Calculated properties

## tetragonal Pt2 Si2 Y1 (P4/nmm, #129)
r²SCAN results
density ρ: 10.37 g cm⁻³
signed distance to the hull of all other phases (positive above): -63 meV per atom
cohesive energy: 6.13 eV/atom
density of states at the Fermi energy: 0.44 per eV per atom

## Ta3Se (P4/nmm), (001) surface
r2SCAN+rVV10 results
work function: 3.9 eV

## trigonal ordered HfSe1.75Te0.25 (P3m1, #156)
DFT-LDA results
mean density of states in a window of roughly ±0.4 eV centred on EF: 0.188 states/eV per atom

## monoclinic Hf1 P6 Sc3 Ta2 (C2/m, #12)
HSE results
mean density of states in a window of roughly ±0.4 eV centred on EF: 0.280 states/eV per atom

## hexagonal C2 Te3 Y5 (P6_3/mmc, #194)
r2SCAN+rVV10 results
weight gain in the first step of magnesium uptake: 5.7 %

## monoclinic Ca3 Si2 Zn1 (P2_1/m, #11)
r²SCAN results
bandwidth of hyperbolic dispersion: 0.00 eV
C*: 1
lightness L*: 76
CIELAB a*: -1
CIELAB b*: 1
integrated solar absorptance A_sol of an optically flat surface: 52 %

## monoclinic Ba1 Co1 Mn1 O5 Y1 (Cm, #8)
r2SCAN+U results
net spin moment: 0.2 μB per atom

## monoclinic C5 Fe1 O5 (C2/c, #15), at p = 4 GPa
rVV10 results
remark: doubtful
hole eff. mass (directional harmonic avg.): 5.140 m_0

## trigonal Cs2 I6 Mo1 (P-3m1, #164)
AM05 results
net spin moment: 0.2 μB per atom

## WZ AlAs, calculated at 600 K
r²SCAN results
a-axis lattice thermal conductivity of a single 100 nm grain: 15 W m⁻¹ K⁻¹
b-axis lattice thermal conductivity of a single 100 nm grain: 15 W m⁻¹ K⁻¹
κL along c in a single 100 nm grain: 15 W m⁻¹ K⁻¹

## C_Si at the NiSi(212)/Si(001) interface, 1.69×10¹⁴ cm⁻²
HSE results
remark: another sort of site lies lower; an idealized interface; the same calculation in r2SCAN failed its lab check
barrier height for electrons (ΦB,n): 0.74 eV
hole Schottky barrier height: 0.41 eV

## monoclinic As4 Ni4 Ti2 Zr1 (Pm, #6)
r²SCAN results
C11: 219 GPa
C12: 101 GPa
C13: 96.2 GPa
C22: 233 GPa
C23: 109 GPa
C33: 275 GPa

## hexagonal Ga1 La1 Mg1 (P6_3/mmc, #194)
HISS results
V/N: 26 A^3/atom
measured: Ga1 La1 Mg1 (P-62m): volume 25.56 Å³/atom (diffraction)

## rhombohedral Ba2 Cu1 Ga6 Rh1 (R-3m, #166)
r²SCAN results
modulus of rigidity: 33.0 GPa
Young's modulus of elasticity: 85.2 GPa
Poisson's ratio: 0.29
density ρ: 6.49 g cm⁻³
bulk modulus: 67.4 GPa
universal anisotropic index: 1.1

## tetragonal Al2 Mn2 Y1 (I4/mmm, #139)
MACE-MPA-0 (machine-learned potential) results
remark: not the ground state
formation energy from the elements: -0.2 eV/atom

## F-43m AlP(110) on P-4m2 InGaP2(100) [zincblende (110)], fit 2
HSE results
remark: not checked against measurements
hole barrier from AlP into InGaP2: -0.81 eV
electron barrier from InGaP2 into AlP: -0.34 eV

## triclinic Cl8 Cs1 H2 Pa1 (P-1, #2)
r2SCAN+rVV10 results
hydrostatic pressure coefficient of the energy gap: -33.5 meV/GPa
calculated band-gap deformation potential dE_g/d ln V: 0.39 eV
calculated logarithmic volume derivative of the minimum direct bandgap: 0.36 eV
bulk modulus: 11.5 GPa

## ScAg/α-Ga2O3 (0001)
r2SCAN with HSE06 band edges results
remark: this method failed its lab check
n-type barrier height: -0.23 eV
p-type barrier height: 4.86 eV

## Sc2Pt3Cu3 (Pmmm)
r²SCAN results
ε1 at 633 nm: 1.7
absorptive part ε2 of the complex permittivity for 633 nm light: 26

## monoclinic Br8 La2 Sr1 (C2/m, #12)
HSE results
calculated VBM–CBM gap: 4.3 eV

## CrSBr (Pmmn)
r2SCAN+rVV10 shifted to the HSE06 gap results
static refractive index n(0): 2.62
optical permittivity ε_opt: 6.88
real part of the complex refractive index at 589 nm: 3.04
long-wavelength birefringence: 0.487
birefringence at 589 nm: 1.123
optical absorption edge at 1 μm⁻¹ (direct transitions only): 1.80 eV

## orthorhombic Nb1 Pt2 Rh2 V1 Zn2 (C222, #21)
r2SCAN+D3(BJ)-ATM results
formation energy from the elements: -0.6 eV/atom

## ZnTi6N4 (R-3m)
r²SCAN results
density ρ: 5.37 g cm⁻³
signed distance to the hull of all other phases (positive above): 33 meV per atom
cohesive energy: 5.95 eV/atom
density of states at the Fermi energy: 0.52 per eV per atom

## monoclinic Ge2 Hf1 O8 Sn1 (C2/m, #12)
GGA-PBEsol results
polycrystalline transverse sound velocity: 3.878 km/s
θD from elastic constants: 580.9 K